DFT (r2SCAN) predicts that Ga3Hf2 (No. 43) has a bulk modulus K of 129 GPa.
DFT (r2SCAN) predicts that CdZn3O4 (Pmn21) has a pressure shift rate of the highest-frequency vibrational mode of 5.3 cm-1/GPa, a mode Grüneisen parameter of the highest-frequency phonon of 1.34, a lowest mode Grüneisen parameter γ_i, excluding modes below 50 cm-1 of -2.5 and a B_0 of 138 GPa.
DFT (r2SCAN) gives AgY2Si (No. 225) a volume per atom of 23 A^3/atom.
HSE06 with spin–orbit coupling gives p-type carriers in BiGaNi2Hf2 (No. 122) a (PF/τ)_max (300 K) of 15 ×10¹⁰ W/(m K² s), a (PF/τ)_max (600 K) of 38 ×10¹⁰ W/(m K² s) and a (PF/τ)_max (900 K) of 58 ×10¹⁰ W/(m K² s).
DFT-PBEsol gives LaCsTe2O8 (No. 164) a volume per atom of 23 A^3/atom.
r²SCAN with spin–orbit coupling gives electron transport in BiCa4SbO (No. 107) (remark: The undoped crystal's own electrons and holes change the coefficient by 10 μV/K or more up to 10¹⁸ per cm³ at 900 K, and the second set's often at heavier doping and lower temperature too. Those values hang on the gap, and on giving electrons and holes the same relaxation time. r2SCAN usually makes a gap too narrow. HSE06 gives these bands a gap of 1.09 eV) a 300 K Seebeck coefficient when doped to 1e+18 carriers per cubic centimeter of -346 uV/K, a 300 K Seebeck coefficient when doped to 1e+19 carriers per cubic centimeter of -163 uV/K and a 300 K Seebeck coefficient when doped to 1e+20 carriers per cubic centimeter of -52 uV/K.
DFT (r2SCAN) predicts that NaNO2 (Imm2) has a static k value of 5. As measured, it has a static permittivity of 8 (single crystal, 300 K, largest value).
DFT (r2SCAN) gives AlIr2ZrLa (No. 119) a Re ε_r at 633 nm wavelength of 6.9 and an imaginary dielectric function ε_2(633 nm) of 14.
HISS predicts that HgTe (F-43m) (at 4 GPa) has a computed band-gap energy of 0.5 eV. In experiments on HgTe (F-43m) at ambient pressure, the band gap is 0 eV (a semimetal, at an unstated temperature).
HSE06 with spin–orbit coupling gives electrons in HgZnSe2 (Cm) a 300 K Seebeck coefficient when doped to 1e+18 carriers per cubic centimeter of -179 uV/K and a 300 K Seebeck coefficient when doped to 1e+19 carriers per cubic centimeter of -57 uV/K.
HSE06 with spin–orbit coupling predicts that GaTi3C2 MAX phase has a σ_aa/τ at zero doping and T = 300 K of 420 ×10¹⁸ per Ω m s, a σ_aa/τ at zero doping and T = 600 K of 420 ×10¹⁸ per Ω m s and a σ_aa/τ at zero doping and T = 900 K of 420 ×10¹⁸ per Ω m s.
DFT (r2SCAN) predicts that Ni9Fe2Mn (No. 123) has an E_f of -0.2 eV/atom.
MACE-MPA-0 (machine-learned potential) gives CdAg2SiS3Se (No. 8) a min. optical phonon freq. at Γ (imag. as negative) of 33.19 cm-1.
rev-vdW-DF2 gives Sb2S7 (P-1) a volume per atom of 26 A^3/atom.
r²SCAN+U predicts that UCaTlCl6 (No. 163) has an energy offset ΔE to the next same-spin valence band of 0.00 eV and a separation of the valence-band edges of the two spin channels of 2.44 eV.
DFT (r2SCAN) gives NiCe (No. 63) a 5d-projected local density of states at the Fermi level per eV per cerium atom of 0.78, a 4f-projected local density of states at the Fermi level per eV per cerium atom of 2.50 and a 3d-projected local density of states at the Fermi level per eV per nickel atom of 0.28.
hybrid DFT (HSE06) predicts that MgLi2I4 (No. 65) has a computed lowest direct bandgap of 4.545 eV.
hybrid DFT (HSE06) predicts that ScI2Cl (C2/m) has a computed minimum vertical gap between the valence and conduction bands of 3.07 eV, a bandgap calculated with spin–orbit coupling (SOC) of 2.92 eV and a computed lowest direct bandgap including spin-orbit interaction of 2.92 eV.
DFT-PBEsol predicts that the Al4Cu(0001) surface (No. 166) (11.1 Å film) has a surface energy σ of 0.9 J m⁻².
r²SCAN+rVV10 predicts that Fr3KTe2 (P-4m2) has an energy above the ground-state hull of 70 meV/atom, a density of 4.65 g/cm³ and a formation energy per atom including spin-orbit coupling of -1.139 eV/atom.
DFT (r2SCAN) gives CaRh2Si2 (I4/mmm) an EFG asymmetry parameter η at the Si site of 0.00.
r²SCAN+rVV10 predicts that Rb2MgSnS4 (I-4) has an energy above the ground-state hull of 24 meV/atom, a cohesive energy of 3.65 eV/atom, a density of 3.18 g/cm³ and a formation energy per atom including spin-orbit coupling of -1.238 eV/atom.
DFT (r2SCAN) predicts that NpCuSr2S5 (No. 36) has an energy offset ΔE to the next same-spin valence band of 0.00 eV.
r²SCAN+rVV10 gives GaBiSe3 (No. 40) an effective mass of electrons of 0.26 m_0.